First-principles data

alpha-Ga₂O₃ [R-3c, No. 167] was studied in r2SCAN+rVV10, where its volume equals 10 Å³/atom. Experimentally, Ga2O3 (C2/m) has a volume of 10.44 Å³/atom (273 K, diffraction).

AuTi₃CN [P-3m1, No. 164] was studied in DFT (r2SCAN), where its states at Fermi level with spin-orbit coupling equals 0.28 per eV per atom.

Within r2SCAN+rVV10, P6₃/mmc C (0001)/P2₁2₁2₁ GeF₂ (011) (remark: this method failed a lab check: work of separation) is found to have a work of separation of 0.27 J/m².

Electrons as charge carriers in CaSrGeS₄ [P2₁/m, No. 11] was studied in HSE06 with spin–orbit coupling, where its Seebeck coefficient at 600 K (doping 1e+18 per cm³) equals -608 μV/K, its Seebeck coefficient at 600 K (doping 1e+19 per cm³) equals -412 μV/K, its Seebeck coefficient at 600 K (doping 1e+20 per cm³) equals -232 μV/K and its Seebeck coefficient at 600 K (doping 1e+21 per cm³) equals -106 μV/K.

CdCN₂ [R-3m, No. 166] was studied in DFT (PBEsol) (remark: without LO-TO splitting), where its top optical phonon equals 2042 cm-1.

Within r2SCAN with hybrid band edges, amorphous Al1O1.09N0.27 on monolayer WSe2 (remark: a learned potential made the glass; this method failed its lab check) is found to have an electron barrier of 1.09 eV and a hole barrier of 3.073 eV.

UCaNaBr₆ [P-31c, No. 163] was studied in hybrid DFT (HSE06), where its computed band gap equals 3.1 eV.

Within DFT (r2SCAN), AlY₄Se₃ [Pm-3m, No. 221] is found to have a reflectance (450 nm) of 36 %, a reflectance (550 nm) of 32 %, a reflectance (633 nm) of 40 % and a reflectance (650 nm) of 42 %.

Cu₃Mg₉Sr [C2/m, No. 12] was studied in DFT (r2SCAN), where its colour CIELAB (L*) equals 91, its colour CIELAB (a*) equals -1, its colour CIELAB (b*) equals 3 and its colour CIELAB (C*) equals 3.

Within DFT (r2SCAN), Sc₂CaO₄ [Pnma, No. 62] (evaluated at temperature T = 600 K) is found to have a lattice thermal conductivity of 3.7 W/(m K), an isotopically pure lattice thermal conductivity of 3.7 W/(m K), a lattice thermal conductivity in 100 nm grains of 3.3 W/(m K), a lattice thermal diffusivity of 1.1 mm²/s, an isochoric heat capacity of 3.30 MJ/(m³ K) and a heat capacity weighted anharmonic linewidth percent of frequency of 4.4.

Cu2CoGeSe4 [I-42m] was studied in SevenNet-l3i5 (machine-learned potential), where its volume equals 22 Å³/atom.

Within r2SCAN with HSE06 band edges, Cu vacancy in Cu2AlBS4 [I-4] (site 2c at 0 0.5 0.25) is found to have a transition level above valence band (0/-1) of 0.19 eV and a transition level below conduction band (0/-1) of 2.81 eV.

Within DFT (r2SCAN), Ni₁₂Sc₂P₇ [P-6, No. 174] is found to have a plasma frequency of 1.80 eV, a rms Fermi velocity of 1.70 ×10⁵ m/s, a resistivity times mean free path of 28.8 ×10⁻¹⁶ Ω m², a lowest plasma frequency of 1.13 eV, a highest plasma frequency of 2.67 eV and a resistivity times mean free path along best axis of 14.2 ×10⁻¹⁶ Ω m².

Within DFT (r2SCAN), PuUN₂ [R-3m, No. 166] is found to have a reflectance (450 nm) of 36 %, a reflectance (550 nm) of 44 %, a reflectance (633 nm) of 41 % and a reflectance (650 nm) of 41 %.

MgZrN2 [R-3m] was studied in DFT (r2SCAN), where its computed band gap equals 1.4 eV.

Within DFT (r2SCAN), NdMgNi4 [F-43m] is found to have a density of 7.71 g/cm³, an energy above competing phases of -34 meV/atom and a states at Fermi level of 0.56 per eV per atom.

Sn₂Pd₃Mg₂ [R3m, No. 160] was studied in DFT (r2SCAN), where its states at Fermi level with spin-orbit coupling equals 0.37 per eV per atom.

MnMgSb [Pnma, No. 62] was studied in DFT (r2SCAN), where its states at the Fermi level equals 0.46 per eV per atom.

Within DFT (r2SCAN), the HgCu₂SiTeS₃(11-1) surface [Cm, No. 8] (outermost layer half a plane of Hg, subsurface S) is found to have a work function of 4.8 eV.

Within DFT (r2SCAN), Sr4MgSi2N6 [Fddd] is found to have an electron Frohlich coupling of 1.71, an electron polaron binding of 83 meV, an electron polaron mass of 0.52 m_e, a hole Frohlich coupling of 4.35, a hole polaron binding of 219 meV and a mean longitudinal polar phonon of 47 meV.

Within DFT (r2SCAN), CuNiSi [P6₃/mmc, No. 194] is found to have a states at the Fermi level of 0.23 per eV per atom.

PmRbTe₂ [R-3m, No. 166] was studied in r2SCAN+rVV10 shifted to the HSE06 gap, where its refractive index at long wavelengths equals 2.48, its electronic permittivity equals 6.13, its refractive index at 589 nm equals 2.79, its birefringence at long wavelengths equals 0.166, its birefringence at 589 nm equals 0.308 and its onset of direct absorption at 1 per μm equals 2.73 eV.

C₁₈H₁₀O₄ [P-1, No. 2] was studied in r2SCAN+rVV10, where its mean Bader charge (C) equals 0.21 e, its mean Bader charge (H) equals 0.09 e and its mean Bader charge (O) equals -1.18 e.

Sc2SeTe2 [R-3m] was studied in optPBE-vdW, where its volume equals 28 Å³/atom.

Zn₂AuIr [P4/mmm, No. 123] was studied in DFT (r2SCAN), where its interband ε2 (3 eV) equals 8.5 and its interband ε2 (5 eV) equals 8.1.

Within DFT (r2SCAN), WDyO₄Br [P-1, No. 2] is found to have an electron Frohlich coupling of 4.38, an electron polaron binding of 182 meV, an electron polaron mass of 4.7 m_e and a mean longitudinal polar phonon of 39 meV.

Within r2SCAN+rVV10, C₆H₁₈Cl₂O₆P₂Pd [Cc, No. 9] is found to have a computed least direct gap of 3.55 eV.

Within DFT (r2SCAN), RuRbCsO₄ [P2₁/m, No. 11] is found to have a field gradient Vzz (Cs) of 2.47 ×10²¹ V/m², a field gradient's asymmetry (Cs) of 0.52, a quadrupole coupling size (Cs) of 0.205 MHz, a highest NQR line (Cs) of 0.043 MHz, a field gradient Vzz (Rb) of -4.80 ×10²¹ V/m² and a field gradient's asymmetry (Rb) of 0.46.

Within DFT (r2SCAN), Pr3NiGa10 [Pmmm] is found to have a mean interband ε2 from 800 to 2500 nm of 31.

Ga₃InAu₄Ca₂ [P-4m2, No. 115] was studied in DFT (r2SCAN), where its states at the Fermi level per eV per atom of its element (Ca 3d) equals 0.40, its states at the Fermi level per eV per atom of its element (Au 5d) equals 0.10, its states at the Fermi level per eV per atom of its element (In 5s) equals 0.054, its states at the Fermi level per eV per atom of its element (In 5p) equals 0.44, its states at the Fermi level per eV per atom of its element (Ga 4s) equals 0.057 and its states at the Fermi level per eV per atom of its element (Ga 4p) equals 0.54.

Within r2SCAN+rVV10, the ordered In₀.₅Al₀.₅Se(310) surface [I4/mcm, No. 140] is found to have a surface energy of 0.4 J/m2.

Zn4B6O12S [I-43m] was studied in DFT (r2SCAN), where its mean linear thermal expansion (1000 K) equals 6.1 ppm/K and its mean linear thermal expansion (1300 K) equals 6.4 ppm/K.